formula & space group & case & functional & remark & result & expt. \\
\hline
Fe5AlSi4 & P4/mmm & (101) surface, 8.1 Å film & PBEsol & - & D(E) averaged from about 0.2 eV below to about 0.2 eV above E$_F$ 0.542 states/eV per atom; spin polarisation near the Fermi level -17.99 %; maximum site-projected spin moment 2.254 Bohr magnetons & - \\
orthorhombic PbHgTe$_2$ & Amm2 & at 4 GPa & r2SCAN & - & D(E) averaged from about 0.2 eV below to about 0.2 eV above E$_F$ 0.394 states/eV per atom; mean Fermi velocity ⟨v$_F$⟩ 4.967 10⁵ m/s & - \\
rhombohedral ScSbFe$_2$O$_6$ & R3 & on the lattice of ScSbNi2O6 & PBEsol & - & D(E) averaged from about 0.2 eV below to about 0.2 eV above E$_F$ 0.567 states/eV per atom; spin polarisation near the Fermi level -99.97 %; maximum site-projected spin moment 3.451 Bohr magnetons & - \\
hexagonal Zr$_6$MnIn$_2$ & P-62m & - & LDA & - & D(E) averaged from about 0.2 eV below to about 0.2 eV above E$_F$ 1.065 states/eV per atom & - \\
tetragonal Mg$_2$Sc$_2$Ni & I4/mmm & -2% biaxial strain in the (001) plane & HSE06 & - & D(E) averaged from about 0.2 eV below to about 0.2 eV above E$_F$ 0.424 states/eV per atom & - \\
tetragonal FeCoNi$_2$ & P4/mmm & - & LDA & - & D(E) averaged from about 0.2 eV below to about 0.2 eV above E$_F$ 0.842 states/eV per atom; mean Fermi velocity ⟨v$_F$⟩ 3.040 10⁵ m/s; spin polarisation near the Fermi level -38.27 %; maximum site-projected spin moment 2.510 Bohr magnetons & - \\
rhombohedral BaLa$_2$Pt & R-3m & - & r2SCAN+SOC & - & D(E) averaged from about 0.2 eV below to about 0.2 eV above E$_F$ 1.401 states/eV per atom; mean Fermi velocity ⟨v$_F$⟩ 1.594 10⁵ m/s & - \\
(1 1 0)-oriented orthorhombic Nb$_2$Ni$_2$GeSi surface & Pmc2$_1$ & 9.8 Å film & LDA & - & D(E) averaged from about 0.2 eV below to about 0.2 eV above E$_F$ 0.775 states/eV per atom & - \\
tetragonal W$_2$RuIr & I4/mmm & - & HSE06 & - & D(E) averaged from about 0.2 eV below to about 0.2 eV above E$_F$ 0.560 states/eV per atom; mean Fermi velocity ⟨v$_F$⟩ 7.450 10⁵ m/s & - \\
SmAg2Ge2 & I4/mmm & - & PBEsol+SOC & - & D(E) averaged from about 0.2 eV below to about 0.2 eV above E$_F$ 2.019 states/eV per atom; maximum site-projected spin moment 5.374 Bohr magnetons; largest magnitude of the atomic orbital moment μ$_L$ 1.984 Bohr magnetons & - \\
cubic TiOsTl$_2$ & F-43m & - & vdW-DF-C09 & - & D(E) averaged from about 0.2 eV below to about 0.2 eV above E$_F$ 0.812 states/eV per atom; mean Fermi velocity ⟨v$_F$⟩ 2.888 10⁵ m/s & - \\
tetragonal RhPd & P4/mmm & on the lattice of RhNi & PBEsol & - & D(E) averaged from about 0.2 eV below to about 0.2 eV above E$_F$ 1.263 states/eV per atom; mean Fermi velocity ⟨v$_F$⟩ 4.571 10⁵ m/s; unscreened plasma energy averaged over polarisation directions 9.460 eV; intraband plasma frequency ω$_p$ (E ∥ ab) 9.419 eV; bare c-axis plasma frequency ω$_p$,c 9.540 eV; orientation-averaged ρλ product 3.473 10⁻¹⁶ Ω m² & - \\
B1 hafnium mononitride & - & +5.4% shear strain between [110] and [001] & PBEsol & - & D(E) averaged from about 0.2 eV below to about 0.2 eV above E$_F$ 0.289 states/eV per atom; mean Fermi velocity ⟨v$_F$⟩ 10.96 10⁵ m/s; unscreened plasma energy averaged over polarisation directions 9.150 eV; orientation-averaged ρλ product 6.750 10⁻¹⁶ Ω m²; shearing stress (τ) 6.291 GPa & HfN (Fm-3m): plasma energy = 8.01 eV (film, 295 K, Drude-Lorentz fit to published optical spectra) \\
cubic IrPt & Pm-3m & - & PBEsol+SOC & - & D(E) averaged from about 0.2 eV below to about 0.2 eV above E$_F$ 1.640 states/eV per atom & - \\
tetragonal Al$_2$PtPd & P4/mmm & - & HSE06 & - & D(E) averaged from about 0.2 eV below to about 0.2 eV above E$_F$ 0.260 states/eV per atom; mean Fermi velocity ⟨v$_F$⟩ 11.78 10⁵ m/s; Voigt–Reuss–Hill shear modulus 46.29 GPa; Hill-averaged Young's modulus 128.0 GPa; elastic modulus C$_{11}$ 205.4 GPa; elastic modulus C$_{12}$ 172.2 GPa & - \\
MgSc$_3$Ir$_2$ & - & (110) thin film, about 9 Å thick (on the ordered crystal's own axes), with Ni for the outermost Ir & PBEsol & doubtful & D(E) averaged from about 0.2 eV below to about 0.2 eV above E$_F$ 0.733 states/eV per atom & - \\
(1 0 0)-oriented orthorhombic Ru$_2$Ni$_3$Al$_5$ surface & Cmmm & 6.1 Å film & r2SCAN & - & D(E) averaged from about 0.2 eV below to about 0.2 eV above E$_F$ 0.659 states/eV per atom & - \\
tetragonal LaCo$_2$B$_2$ & I4/mmm & on the lattice of LaTi2B2 & LDA & - & D(E) averaged from about 0.2 eV below to about 0.2 eV above E$_F$ 0.795 states/eV per atom & - \\
trigonal AuInBi & P3m1 & - & BEEF-vdW & doubtful & D(E) averaged from about 0.2 eV below to about 0.2 eV above E$_F$ 0.409 states/eV per atom & - \\
(1 0 0)-oriented tetragonal CaCoNiSi$_2$ surface & I-4m2 & 3.9 Å film & r2SCAN & doubtful & D(E) averaged from about 0.2 eV below to about 0.2 eV above E$_F$ 0.631 states/eV per atom & - \\
orthorhombic Ta$_3$ZnN & Cmcm & - & r2SCAN & - & D(E) averaged from about 0.2 eV below to about 0.2 eV above E$_F$ 0.347 states/eV per atom & - \\
rhombohedral InB$_2$AlSb$_4$ & R3m & - & r2SCAN & - & D(E) averaged from about 0.2 eV below to about 0.2 eV above E$_F$ 0.096 states/eV per atom & - \\
tetragonal RhAu & I4$_1$/amd & - & PBEsol & - & D(E) averaged from about 0.2 eV below to about 0.2 eV above E$_F$ 1.295 states/eV per atom; mean Fermi velocity ⟨v$_F$⟩ 2.822 10⁵ m/s; spin polarisation near the Fermi level -3.64 %; maximum site-projected spin moment 0.754 Bohr magnetons & - \\
orthorhombic Sc$_3$Pt$_2$Al & Immm & - & LDA & - & D(E) averaged from about 0.2 eV below to about 0.2 eV above E$_F$ 0.641 states/eV per atom & - \\